formula & symmetry & functional & result & experiment \\
\hline
tetragonal xenon difluoride & I4/mmm, no. 139 & r2SCAN+rVV10 & computed least direct gap 3.09 eV; computed band gap with spin-orbit coupling 2.77 eV & - \\
Ba3VO5 & P4/ncc & r2SCAN+U & computed least direct gap 1.02 eV & - \\
triclinic MnTiNbSe$_{4}$ & P1, no. 1 & HSE06 & computed least direct gap 0.84 eV & - \\
orthorhombic ZnBeO$_{2}$ & Pna2$_{1}$, no. 33 & HSE06 & computed least direct gap 4.82 eV & - \\
pyrochlore Lu$_{2}$V$_{2}$O$_{7}$ & Fd$\bar{3}$m, no. 227 & HSE06 & computed least direct gap 2.41 eV; density 7.74 g/cm³; energy above competing phases 41 meV/atom & - \\
triclinic CuMn$_{2}$(PO$_{4}$)$_{2}$ & P$\bar{1}$, no. 2 & r2SCAN+U & computed least direct gap 1.30 eV & - \\
tetragonal MgCdTe$_{2}$ & P$\bar{4}$m2, no. 115 & HSE06 & computed least direct gap 2.37 eV & - \\
orthorhombic CdBeTe$_{2}$ & Pna2$_{1}$, no. 33 & HSE06+D3 & computed least direct gap 2.67 eV; computed band gap with spin-orbit coupling 2.37 eV; density 5.88 g/cm³; energy above competing phases 19 meV/atom & - \\
InGa3N4 & Pmn21 & HSE06 & computed least direct gap 2.35 eV & InGa3N4 (alloy, P63mc): band gap = 2.55 eV (film, 105 nm, 295 K, optical transmission) \\
triclinic Y$_{4}$Cu$_{6}$MnS$_{10}$ & P$\bar{1}$, no. 2 & HSE06 & computed least direct gap 2.51 eV & - \\
orthorhombic cesium chromium triiodide & Pbcn, no. 60 & HSE06 & computed least direct gap 2.33 eV; computed band gap with spin-orbit coupling 2.23 eV & - \\
triclinic C$_{12}$H$_{24}$Ca$_{2}$CoN$_{6}$O$_{24}$ & P$\bar{1}$, no. 2 & HSE06 & computed least direct gap 3.60 eV & - \\